Calculated properties

With PBEsol, we obtain for Pb_Zn (site 1 of 2) in beta-zinc diphosphide (No. 14) (1 in every 16 substituted) (remark: doubtful) a computed largest gap near E_F of 0.247 eV. As measured, undoped ZnP2 (P21/c) has a band gap of 1.6 eV (a direct gap, at an unstated temperature, from exciton absorption spectra).
With r2SCAN+U, we obtain for Mn₂HfWO₈ (No. 65) a B/G of 1.99, a compressional wave velocity of 6.10 km s⁻¹, a v_t of 3.35 km s⁻¹, a Debye velocity of 3.73 km s⁻¹, a θ_D of 492 K and a glass limit of κ_lat of 1.4 W/mK.
Calculations on TaCoRu (P63/mmc) with r2SCAN yield a worst-axis resistivity scaling figure of merit ρ_0 × λ of 13.9 ×10⁻¹⁶ Ω m².
Calculations on La2ZnPtO6 (P21/c) with r2SCAN yield a lattice vibrational free energy at 50 K of 56 meV/atom, a lattice vibrational free energy at 100 K of 54 meV/atom, a lattice vibrational free energy at 200 K of 42 meV/atom, a lattice vibrational free energy at 298 K of 22 meV/atom, a lattice vibrational free energy at 600 K of -77 meV/atom and a lattice vibrational free energy at 1000 K of -266 meV/atom.
Calculations on Ba₂BiUSe₆ (No. 14) with r2SCAN+rVV10 yield an enthalpy of formation of -1.57 eV per atom.
Calculations on Ca₃Ni₂Ga₄ (No. 12) with r2SCAN yield a Fermi-level density of states of 0.48 per eV per atom.
With r2SCAN, we obtain for ZrNb₃C₄ (No. 139) a density of 7.45 g/cc, a decomposition energy ΔE_d (compound minus competing phases) of 20 meV/atom, an E_coh of 7.66 eV per atom and a N(E_F) of 0.34 per eV per atom.
Calculations on K2PtBr4 (P4/mmm) with r2SCAN+rVV10 yield a mean onsite force constant of the potassium atoms of 28 N/m, a mean onsite force constant of the platinum atoms of 221 N/m and a mean onsite force constant of the bromine atoms of 80 N/m.
With r2SCAN, we obtain for the (100) surface of Sc2Mg2Ag2AuZn (P-4m2) (ending in ScMgAgAu over ScMgAgZn) a WF of 3.77 eV.
Calculations on Eu2Co(SO4)2(TeO3)2 (P-1) with r2SCAN yield a cell volume per atom of 13.9 Å³/atom.
With PBEsol, we obtain for MgTaAu₂ (No. 139) an enthalpy of formation of -0.16 eV per atom.
Calculations on Lu₄Cu₄Mn₃FeSc₄O₂₀ (No. 6) with r2SCAN+U yield a max. atomic moment of 3.84 Bohr magnetons, a μ_0M of 0.00 T and an energy by which FM order is favored over the best competing order of -107 meV per magnetic atom.
With HSE06, we obtain for the (V_Zn + Ag_Zn) complex in B4 zinc monoxide (remark: another spin is within 0.1 eV) a μ_spin(q = +1) of 2 Bohr magnetons.
Calculations on Mg3(BO3)2 (Pnnm) (at 300 K) with r2SCAN yield a wavenumber below which modes carry 50% of the heat in a polycrystal with 100 nm grains of 152 cm-1 and a wavenumber below which modes carry 90% of the heat in a polycrystal with 100 nm grains of 282 cm-1.
Calculations on MgMnSe₂ (No. 123) (under 10 GPa pressure) with MS-B86bl (remark: not the ground state) yield a density of electronic states g(E) within roughly 0.4 eV on either side of the Fermi level of 0.142 states/eV per atom, a spin polarization near the Fermi level of 6.40 % and a maximum site-projected spin moment of 4.375 Bohr magnetons.
With r2SCAN+rVV10, we obtain for ordered CdSn₀.₅Si₀.₅As₂ (No. 82) (at 600 kelvin) a 50% quantile of the κ_L-weighted phonon frequency distribution of 27 cm-1 and a 90% quantile of the κ_L-weighted phonon frequency distribution of 79 cm-1.